Calculated properties

Within r2SCAN meta-GGA, TlHgGaF6 (P312) is found to have a field gradient Vzz (F) of -7.91 ×10²¹ V/m² and a field gradient's asymmetry (F) of 0.86.

NaMg4V3O12 (I-42d) was studied in r2SCAN meta-GGA, where its energy above hull equals 0.0 meV/atom, its cohesive energy equals 5.60 eV/atom and its density equals 3.41 g/cm³.

Within r2SCAN+U, RbIn2MoF8 (C2/m) is found to have an electron mass (along c) of 0.38 m_e, an electron mass (along b) of 4.3 m_e and an electron mass (normal to the bc plane) of 5.1 m_e.

PtNiCu2 (P4mm) was studied in DFT (PBEsol), where its volume equals 12.1 Å³/atom.

CoI3 (R-3) (at 6 GPa) was studied in vdW-DF-cx, where its lowest optical phonon at the zone centre (negative if imaginary) equals 76.97 cm⁻¹.

Within PET-OMat-S (machine-learned potential), Ce2Pd4CuGa3 (P-4m2) (remark: without LO-TO splitting) is found to have a highest zone-center phonon of 234 cm-1.

InGa3(BO3)4 (R32) was studied in G0W0 from r2SCAN (with r2SCAN's spin-orbit coupling added), where its calculated least direct gap by G0W0 with spin-orbit coupling equals 5.63 eV and its calculated excess of the least direct gap over the band gap by G0W0 with spin-orbit coupling equals 0.26 eV.

Within HISS, Mg substituting for Ti (site 1 of 2) in Ti4CrAlC2 (P-6m2) (25% Mg) is found to have a density of states within about 0.4 eV of the Fermi level of 0.344 states/eV per atom, a spin polarisation near the Fermi level of 9.40 %, a net spin moment of the cell of 4.027 μB and a largest spin moment on one atom of 4.459 μB.

LiTiTe2 (P-3m1) was studied in r2SCAN with spin–orbit coupling, where its orbital moments (spins along a, Ti) equals -0.020 μB.

CuNi4S8 (F-43m) was studied in r2SCAN meta-GGA, where its formation energy equals -0.38 eV/atom.

Pd5Bi4 (I4/m) was studied in r2SCAN meta-GGA, where its colour CIELAB (L*) equals 82, its colour CIELAB (a*) equals 0.00, its colour CIELAB (b*) equals 3 and its colour CIELAB (C*) equals 3.

NaHf2VF11 (C2/m) was studied in r2SCAN+U, where its energy above hull equals 0.0 meV/atom, its density equals 4.94 g/cm³ and its formation energy with spin-orbit coupling equals -3.761 eV/atom.

Within r2SCAN meta-GGA, Sc2Pd3Cu2 (C2/m) is found to have a colour CIELAB (L*) of 74, a colour CIELAB (a*) of 2, a colour CIELAB (b*) of 1 and a colour CIELAB (C*) of 2.

Within G0W0 from r2SCAN, Pr3TaO4Br6 (P6_3/m) (remark: 4f levels left out) is found to have a calculated band gap by G0W0 of 5.23 eV.

Ti2AsTe2 (R-3m) was studied in r2SCAN+rVV10, where its volume equals 23.0 Å³/atom.

MgCdSn2P4 (I-4) was studied in r2SCAN+rVV10, where its mean Bader charge (Mg) equals 1.62 e, its mean Bader charge (Cd) equals 0.63 e, its mean Bader charge (Sn) equals 1.06 e and its mean Bader charge (P) equals -1.09 e.

AsPS4 (P-1) was studied in r2SCAN+rVV10, where its energy above hull equals 0.0 meV/atom, its cohesive energy equals 3.39 eV/atom and its density equals 2.66 g/cm³.

Within r2SCAN+rVV10, Tb2O2Te(103) [I4/mmm] grown on CaCd2P2(10-11) [P-3m1] is found to have a work of separation of 1.16 J/m², a shortest distance across of 2.27 Å and an interface dipole of 0.07 eV.

Nb4FeGa (P4/mcc) was studied in r2SCAN meta-GGA, where its plasma frequency equals 1.80 eV, its rms Fermi velocity equals 1.49 ×10⁵ m/s, its resistivity times mean free path equals 26.0 ×10⁻¹⁶ Ω m², its lowest plasma frequency equals 1.72 eV, its highest plasma frequency equals 1.94 eV and its resistivity times mean free path along best axis equals 24.7 ×10⁻¹⁶ Ω m².

Within r2SCAN meta-GGA, C54 TiSi2 (Fddd) is found to have a density of states within about 0.2 eV of the Fermi level of 0.348 states/eV per atom, a Drude plasma energy (mean over directions) of 5.329 eV and a resistivity times mean free path, ρλ (mean over directions) of 11.98 10⁻¹⁶ Ω m². Measurements on TiSi2 (Fddd) find a plasma energy of 4.2 eV (Drude fit to optical constants).

Within r2SCAN+rVV10, Ag2HgSiS4 (I-4) is found to have a formation energy of -0.41 eV/atom.

Within r2SCAN meta-GGA, Zr2TaC3 (C2/m) is found to have a shear modulus of 200 GPa and a Young's modulus of 481 GPa.

Within r2SCAN meta-GGA, Sc2Rh4GaGe (P4/mmm) is found to have an electrons per atom (filled shells, Sc 3d) of 1.8, a band centre from the Fermi level (filled shells, Sc 3d) of -3.26 eV, an electrons per atom (filled shells, Rh 4d) of 8.4, a band centre from the Fermi level (filled shells, Rh 4d) of -3.24 eV, an electrons per atom (filled shells, Ga 4s) of 1.2 and a band centre from the Fermi level (filled shells, Ga 4s) of -7.77 eV.

Valence-band holes in Bi(CO3)F (P-62m) was studied in r2SCAN with spin–orbit coupling, where its Seebeck coefficient at 900 K (doping 1e+18 per cm³) equals 847 μV/K, its Seebeck coefficient at 900 K (doping 1e+19 per cm³) equals 649 μV/K, its Seebeck coefficient at 900 K (doping 1e+20 per cm³) equals 450 μV/K and its Seebeck coefficient at 900 K (doping 1e+21 per cm³) equals 250 μV/K.